Computed values

At the PBEsol level, Ba3Pd2PtMn3Ga3 [Cm] shows a volume of 23.5 Å³/atom.

According to r2SCAN+rVV10, ReO3F [P2/c] has a volume of 13.5 Å³/atom.

At the r2SCAN level, LaYMn4Si4 [P4/mmm] shows a volume of 17.7 Å³/atom.

According to r2SCAN, SrNb3O8 [Amm2] has a volume of 13.6 Å³/atom.

At the r2SCAN level, Rb3LaV2O8 [P2_1/m] shows a volume of 17.2 Å³/atom.

At the PBEsol level, Ba2YAgO4 [P4/mmm] shows a volume of 19.8 Å³/atom.

At the r2SCAN level, K4OsO4 [I4/m] shows a volume of 18.1 Å³/atom.

As measured, unstrained Bi2S3 (Pnma) has a volume of 25.35 Å³/atom (diffraction). According to PET-OMAD-S (machine-learned potential), Bi2S3 [P31c] (+0.8% (0001) biaxial strain) has a volume of 25.3 Å³/atom.

According to r2SCAN+D3(BJ), Nb2Te [P4/nmm] has a volume of 21.4 Å³/atom.

According to r2SCAN+rVV10, Y3In3ZrTe8 [R-3m] has a volume of 33.9 Å³/atom.

According to r2SCAN, ordered AlP0.5Sb0.5 [P3m1] has a volume of 24.7 Å³/atom.

At the vdW-DF2 level, SiGeN2 [Pmn21] shows a volume of 14.5 Å³/atom.

Measurements on unstrained Si (Fd-3m) find a volume of 20.02 Å³/atom (298 K, diffraction). According to LDA, open-framework Si (Si24) (-1% (010) biaxial strain) has a volume of 20.9 Å³/atom.

According to r2SCAN, Sr2PdSn6 [P-3m1] has a volume of 27.0 Å³/atom.

According to HSE06, SrMnWO6 [P312] has a volume of 13.3 Å³/atom.

At the r2SCAN+rVV10 level, RbY2ThSb2Te2 [R-3m] shows a volume of 33.6 Å³/atom.